- ZnTl3Rb3F8 (R-3m, no. 166): r²SCAN volume 21.6 Å³/atom
- antiperovskite SnCa3O (Pm-3m, no. 221): r²SCAN volume 22.4 Å³/atom; vs measured: volume 22.59 Å³/atom (diffraction)
- GaScN2 (P-3m1, no. 164): r²SCAN volume 10.5 Å³/atom
- Ti2Sn (P63/mmc), -1.5% biaxial strain in the (0001) plane: r2SCAN-L volume 17.8 Å³/atom; vs measured: unstrained Ti2Sn (P63/mmc): volume 17.81 Å³/atom (diffraction)
- Ti3Si (I-42m, no. 121): r²SCAN volume 16.2 Å³/atom
- Mo4Gd4O11 (Pbam, no. 55): r2SCAN+U volume 13.6 Å³/atom; vs measured: volume 12.93 Å³/atom (293 K, diffraction)
- NbMg5O6 (C2/m, no. 12): HISS volume 9.7 Å³/atom
- Ta2CaO4 (Cmm2, no. 35): HSE06 volume 12.5 Å³/atom
- PtSrGe3 (I4mm, no. 107), P = 5 GPa: r2SCAN+rVV10 volume 19.4 Å³/atom
- 3R-copper(I) gallium oxide: PET-OMat-S (machine-learned potential) volume 11.4 Å³/atom; vs measured: volume 11.32 Å³/atom (diffraction)
- C12H12Cl4AuN2 (P-1, no. 2): rVV10 volume 11.7 Å³/atom
- GaFeMg (Cmcm, no. 63): r²SCAN volume 15.5 Å³/atom
- Au3La2Si (Pmm2, no. 25): GGA-PBEsol volume 22.8 Å³/atom
- Ni4Zr3Sc2 (P21/c, no. 14): r²SCAN volume 17.5 Å³/atom
- VMg2BiO6 (Pnma, no. 62): revPBE+D3 volume 13.2 Å³/atom
- Ti2HgTe4 (Fd-3m, no. 227): r²SCAN volume 29.9 Å³/atom